Simulation summary

Within r2SCAN, TaNb<sub>3</sub>In (C2/m) is found to have an electronic density of states at the Fermi level N(E<sub>F</sub>) of 0.99 per eV per atom.

Within PBEsol, SrCaNI (R3m) is found to have a static dielectric constant ε<sub>0</sub> of 15.3.

NiIr<sub>2</sub>O<sub>6</sub> (P321) was studied in HSE06, where its calculated band gap in one spin channel equals 2.90 eV.

A (11-20) thin film of MgHfAs<sub>2</sub> (thickness ≈ 8 Å, indices referred to the ordered cell, P substituted for the outermost As) was studied in PBEsol, where its average nearest-neighbor distance ⟨d<sub>NN</sub>⟩ equals 2.537 Å, its height difference Δz between the highest and lowest atoms equals 5.946 Å and its first-neighbor distance from a substitutional site to the film's host atoms equals 2.510 Å.

Within r2SCAN, Sr<sub>2</sub>AuAl (R3m) is found to have an intrinsic resistivity at 300 K of 34.9 uOhm cm.

Within r2SCAN+rVV10, Ba<sub>4</sub>SiAs<sub>4</sub> (P-43n) is found to have a root-mean-square displacement of Ba along one axis at 298 K of 0.111 Å, a root-mean-square displacement of Si along one axis at 298 K of 0.094 Å and a root-mean-square displacement of As along one axis at 298 K of 0.108 Å.

SiTe (Cm) was studied in r2SCAN + spin-orbit coupling (remark: The undoped crystal's own electrons and holes change the coefficient by 10 μV/K or more up to 10¹⁸ per cm³ at 600 K and up to 10¹⁹ at 900 K, and the second set's often at heavier doping and lower temperature too. Those values, of which some even have their sign reversed, hang on the gap, and on giving electrons and holes the same relaxation time. r2SCAN usually makes a gap too narrow. HSE06 gives these bands a gap of 0.92 eV), where its intrinsic thermopower along the most conductive direction at 600 K equals -81 uV/K, its intrinsic thermopower along the most conductive direction at 900 K equals -79 uV/K, its undoped Seebeck coefficient along the second-best conducting direction at 300 K equals -302 uV/K, its undoped Seebeck coefficient along the second-best conducting direction at 600 K equals -133 uV/K and its undoped Seebeck coefficient along the second-best conducting direction at 900 K equals -61 uV/K.

Within r2SCAN, Ca3Cu2Zn2P4 (P-3m1) (-4.5% uniaxial strain along [0001]) is found to have a cell length a of 4.046 Å, a length of lattice vector c of 14.02 Å, a calculated density of 4.195 g/cm^3, an average nearest-neighbor distance ⟨d<sub>NN</sub>⟩ of 2.530 Å, a smallest first-neighbour distance of zinc of 2.431 Å and a longest Zn–neighbour distance in the first coordination sphere of 2.463 Å. As measured, unstrained Ca3Cu2Zn2P4 (P-3m1) has a = 4.034, c = 14.604 Å (diffraction).

Within PBEsol, AlGeTe<sub>3</sub> (P2<sub>1</sub>/m) is found to have a calculated density of 5.503 g/cm^3, an average nearest-neighbor distance ⟨d<sub>NN</sub>⟩ of 2.663 Å, a cell length a of 6.005 Å, a b-axis lattice constant of 3.936 Å, a length of lattice vector c of 12.32 Å and an angle β between the conventional lattice vectors a and c of 90.23 degrees.

Within BEEF-vdW, Li<sub>2</sub>Au<sub>2</sub>Ni (Pmmn) (superlattice, 2/2 stacking) (remark: doubtful) is found to have a largest atomic spin magnetic moment of 0.243 μB.

Within HSE06, C<sub>4</sub>H<sub>12</sub>Cu<sub>3</sub>N<sub>20</sub> (P-1) is found to have a calculated smallest direct band-gap energy E<sub>g</sub>,dir of 2.45 eV.

Within SOGGA11, Rh<sub>2</sub>ZnAl (Fm-3m) is found to have a frequency of the lowest Γ-point optical mode (negative values denote imaginary frequencies) of 179.8 cm^-1.

Within r2SCAN shifted to the HSE06 gap, SrBiO<sub>3</sub> (C2/m) is found to have a static index of refraction (electronic only) of 2.52, an ε<sub>∞</sub> of 6.35, a n at 589 nm of 4.63, an optical anisotropy Δn in the long-wavelength limit of 0.102, a birefringence at a wavelength of 589 nm of 0.943 and a direct absorption onset at α = 1 μm⁻¹ of 1.92 eV.

CsPuF<sub>3</sub> (C2/m) was studied in r2SCAN, where its cell volume per atom equals 22.7 Å^3/atom.

Within r2SCAN, C49-titanium disilicide (nonmagnetic calculation) is found to have a calculated density of 4.07 g/cm^3, a cohesive energy (E<sub>coh</sub>) of 5.22 eV per atom and a DOS at E<sub>F</sub> of 0.24 per eV per atom. When TiSi2 (C49, Cmcm) is measured, the density is 3.85 g/cm³ (X-ray).

Within r2SCAN+U+rVV10, KCuInCl<sub>6</sub> (C2) is found to have a formation energy per atom of -1.36 eV per atom.